[PBEsol] orthorhombic Be4CdS3Te2 (space group Imm2, No. 44): volume per atom = 19 Å³/atom
[r2SCAN] rutile NbO2 (space group P42/mnm, No. 136): volume per atom = 12 Å³/atom; vs measured: NbO2 (I41/a): volume 11.69 Å³/atom (diffraction)
[r2SCAN] trigonal BaO6UZr (space group P-31c, No. 163): zz component of the Ba electric-field-gradient tensor in its principal axis system = -2.60 ×10²¹ V/m², EFG asymmetry (Ba) = 0.00, Ba quadrupolar coupling magnitude = 14.8 MHz, highest-frequency Ba NQR line = 7.40 MHz, zz component of the U electric-field-gradient tensor in its principal axis system = 32.2 ×10²¹ V/m², EFG asymmetry (U) = 0.00
[r2SCAN] W in place of Ti at the interface of C49-TiSi2(131) on Si(111), 1.3×10¹⁴ per cm² (remark: an idealized interface; this method failed its lab check): n-type Schottky barrier height = 0.65 eV, valence-band Schottky barrier = 0.13 eV